Computed values

With r²SCAN+rVV10, we obtain for Ag2Bi2Al2S3Cl8 (P-62c) a volume of 26.6 Å³ per atom.

With r²SCAN, we obtain for YZrAu4 (P4/mmm) a volume of 19.7 Å³ per atom.

Calculations on ordered Cd0.375Zn0.625S0.75Te0.25 (P3m1) with r²SCAN yield a volume of 23.9 Å³ per atom.

With r²SCAN, we obtain for CrRhIr2 (Amm2) a volume of 13.6 Å³ per atom.

With r²SCAN, we obtain for ordered CdSiAs0.5P1.5 (C2) a volume of 21.9 Å³ per atom.

Calculations on Ni7IrTa4Te8 (Cm) with r²SCAN yield a volume of 20.9 Å³ per atom.

In experiments on AlAs (F-43m), the volume is 22.67 Å³/atom (diffraction). Calculations on NiAs-type AlAs (P6_3/mmc) with PBEsol+D3(BJ) yield a volume of 17.4 Å³ per atom.

In the lab, SrSnO3 (Pnma) shows a volume of 13.13 Å³/atom (diffraction). With r²SCAN, we obtain for SrSnO3 (Cmcm) a volume of 13.2 Å³ per atom.

With r²SCAN, we obtain for Hf4Ta2TlB8Bi (C2/c) a volume of 14.5 Å³ per atom.

Calculations on LiHfCu4 (F-43m) with HSE06 yield a volume of 14.0 Å³ per atom.

Calculations on TlHfSe2Cl (P21/m) with PET-MAD-S 1.6 (machine-learned potential) yield a volume of 29.1 Å³ per atom.

With LDA, we obtain for Rb2LaBiS4 (P2/m) a volume of 28.1 Å³ per atom.

Experiment gives CuSe (P63/mmc) a volume of 19.31 Å³/atom (diffraction). With vdW-DF3-opt2, we obtain for klockmannite CuSe a volume of 20.1 Å³ per atom.

With r²SCAN, we obtain for BaIn3 (Cmcm) a volume of 30.9 Å³ per atom.

Calculations on AgZn8Ga2 (C2/m) with r²SCAN yield a volume of 15.3 Å³ per atom.

Calculations on Y2ThFe4Rh2Ge2Si4 (I4/mmm) with r²SCAN yield a volume of 16.6 Å³ per atom.

With r²SCAN, we obtain for Sc8N5 (R-3m) a volume of 14.6 Å³ per atom.

When SrRuO3 (Pnma) is measured, the volume is 12.08 Å³/atom (diffraction). Calculations on SrRuO3 (I4/mcm) with HSE06 yield a volume of 11.9 Å³ per atom.

With r²SCAN, we obtain for Hf3IrN (Cmcm) a volume of 16.3 Å³ per atom.

With PBEsol, we obtain for RaSrCaFeS6 (F-43m) (spins antiparallel between neighbouring (111) planes) a volume of 22.7 Å³ per atom.

In the lab, GaN (P63mc) shows a volume of 11.52 Å³/atom (diffraction). With MS-B86bl, we obtain for zinc-blende GaN a volume of 11.5 Å³ per atom.

With r²SCAN+D4, we obtain for YSe5 (Cmcm) a volume of 27.8 Å³ per atom.

With r²SCAN+U+rVV10, we obtain for Cd2FeI6 (C2/m) a volume of 34.8 Å³ per atom.

With r²SCAN+U, we obtain for Co3O2F4 (P2_1) a volume of 10.9 Å³ per atom.